{"compound": "ScZrNi2", "space_group": "Amm2", "method": "DFT (PBEsol)", "volume [Å³ per atom]": 16.0}
{"compound": "ThPt15In2Sn2", "space_group": "P2/m", "method": "r2SCAN meta-GGA", "volume [Å³ per atom]": 16.8}
{"compound": "CaGeP", "space_group": "P4/nmm", "method": "r2SCAN meta-GGA", "volume [Å³ per atom]": 22.8}
{"compound": "InTlS2", "space_group": "I4/mcm", "method": "r2SCAN meta-GGA", "volume [Å³ per atom]": 26.4, "observed": "InTlS2 (P63/mmc): volume = 23.43 Å³/atom (diffraction)"}
{"compound": "Hf3N2", "space_group": "C2/m", "method": "r2SCAN meta-GGA", "volume [Å³ per atom]": 13.9}
{"compound": "Sn6Te5", "space_group": "C2/m", "method": "DFT (PBEsol)", "volume [Å³ per atom]": 29.8}
{"compound": "Ba8RhAu2Sn", "space_group": "P2/m", "method": "r2SCAN meta-GGA", "volume [Å³ per atom]": 49.2}
{"compound": "W3GaC2", "space_group": "P63/mmc", "system": "under biaxial strain of -2.4% in the (0001) plane", "method": "DFT (PBEsol)", "volume [Å³ per atom]": 11.9}
{"compound": "Ti2Pt2InSb", "space_group": "I-42d", "system": "under biaxial strain of -1.2% in the (001) plane", "method": "DFT (PBEsol)", "volume [Å³ per atom]": 19.2}
{"compound": "ZnGa2ZrN4", "space_group": "I-42m", "method": "r2SCAN meta-GGA", "volume [Å³ per atom]": 12.5}
{"compound": "Hf2ZrSiO8", "space_group": "I-4", "method": "DFT (PBEsol)", "volume [Å³ per atom]": 10.5}
{"compound": "Tl2PtF6", "space_group": "P-3m1", "method": "r2SCAN meta-GGA", "volume [Å³ per atom]": 16.3}